Bi2S3Sb2Se3 [R3m]; DFT (LDA); calculated smallest direct gap: 0.396 eV
Ca4Bi4O8IBr3 [Cm], -1% biaxial strain in the (010) plane; DFT-HSE06; calculated smallest direct gap: 4.372 eV
Bi2K2O2SSe [P4mm]; r2SCAN+D3(BJ); calculated smallest direct gap: 1.394 eV
BiLaMg2O6 [R3]; HSEsol; calculated smallest direct gap: 3.480 eV
Pb5SnS5Te [P3m1], -1% biaxial strain in the (11-20) plane; DFT-HSE06; calculated smallest direct gap: 0.716 eV
B4 magnesium selenide, -4.5% biaxial strain parallel to (10-10); DFT-r2SCAN; calculated smallest direct gap: 3.308 eV [observed: unstrained MgSe (zincblende, F-43m): band gap 4.0 eV]
ordered SrSe0.8Te0.2 [I4/m]; DFT-HSE06; calculated smallest direct gap: 3.272 eV
ordered MoS0.5Se1.5 [P3m1], -1.5% biaxial strain parallel to (0001); GLLB-SC; calculated smallest direct gap: 1.657 eV
Br6Cs2HgPd [I4/mmm], uniaxial ε_[100] = -3%, ε⊥ = 0; DFT-r2SCAN; calculated smallest direct gap: 1.104 eV
Br5GaH2 [P1]; DD-r2SCANH; calculated smallest direct gap: 6.314 eV
ordered Cd0.8Zn0.2S [I-4m2]; DFT-HSE06; calculated smallest direct gap: 2.233 eV
silica [P2_12_12_1], +1% biaxial strain parallel to (001); DFT-HSE06; calculated smallest direct gap: 7.359 eV [observed: unstrained SiO2 (P42/mnm): optical gap 8.75 eV (single crystal, 290 K, optical absorption threshold)]
ordered GaTe0.5Se0.5 [Ima2], +3% biaxial (001) strain at constant perpendicular cell length; evGW0@r2SCAN; calculated smallest direct gap: 0.880 eV [observed: GaTe0.5Se0.5 (alloy, monoclinic, C2/m): band gap 1.8 eV (nanostructure, photoluminescence)]
Al2O3 [P63/mmc], at 4 GPa; DD-r2SCANH; calculated smallest direct gap: 8.200 eV [observed: Al2O3 (α, R-3c) at ambient pressure: band gap 8.7 eV (single crystal)]
lanthanum orthoantimonate [I4_1/a]; HISS; calculated smallest direct gap: 5.836 eV; hole mass (harmonic mean over directions): 1.165 m_e; shear modulus (Hill average): 50.42 GPa; Young's modulus (Hill average): 133.9 GPa; elastic constant C11: 218.3 GPa; elastic constant C12: 120.1 GPa
copper thiophosphate [I-42m]; DFT (LDA); calculated smallest direct gap: 1.032 eV
KRbS4Sb2 [C2], (100) facet, 7.6 Å thin film; HISS; calculated smallest direct gap: 2.928 eV
InIrMgZr [F-43m]; HSEsol; calculated smallest direct gap: 1.814 eV
HfTi3Si2C6 [P3m1], +1.5% biaxial strain in the (0001) plane, other dimensions held; DD-PBE0; calculated smallest direct gap: 1.340 eV
BiInPb2S5 [Cmc2_1]; CAM-B3LYP; calculated smallest direct gap: 5.309 eV
PS3Sn [R-3], under uniaxial strain of -3% in the [11-20] direction; DFT-HSE06 (remark: doubtful: the cells may differ in a second way, such as a distortion that only some of them made, so their differences needn't come from the stated change); calculated smallest direct gap: 2.248 eV
BaO6SrTe2 [R-3]; HISS; calculated smallest direct gap: 5.785 eV; hole mass (harmonic mean over directions): 1.908 m_e; shear modulus (Hill average): 22.76 GPa; Young's modulus (Hill average): 59.19 GPa; elastic constant C11: 106.1 GPa; elastic constant C12: 42.50 GPa
BeCN2 [I-4m2]; DFT-r2SCAN; calculated smallest direct gap: 4.566 eV
Cd3HgS2Se2 [Pmm2], with the lattice vectors of HgMg3S2Se2; DFT-HSE06; calculated smallest direct gap: 1.397 eV
CdMg2O3 [Cmcm], with the lattice vectors of Mg2ZnO3; N12-SX; calculated smallest direct gap: 5.446 eV
Cl4Hf2SeTe3 [Cm]; HSEsol; calculated smallest direct gap: 1.253 eV
BrI2La [Cmcm]; HSE06+D3; calculated smallest direct gap: 3.445 eV
Hg5Mg2S5Se2 [Cm]; DFT-HSE06; calculated smallest direct gap: 0.920 eV; median energy of the optical transitions: 4.712 eV
sodium bismuth sulfide [I4_1/amd], uniaxial ε_[110] = +1%, ε⊥ = 0; HSE06@PBE; calculated smallest direct gap: 1.270 eV [observed: NaBiS2 (alloy, Fm-3m): band gap 1.4 eV (nanostructure, optical absorption)]
MgHg4S5 [P3m1], -2% uniaxial strain along [1-100]; DFT-HSE06; calculated smallest direct gap: 0.702 eV
CdSiP2 [I-42d], -0.75% biaxial strain in the (001) plane; DFT (LDA); calculated smallest direct gap: 1.316 eV [observed: unstrained CdSiP2 (chalcopyrite, I-42d): smallest direct gap 2.75 eV (300 K, electroreflectance)]
InAl3Sb2As2 [P3m1]; PBE0; calculated smallest direct gap: 1.073 eV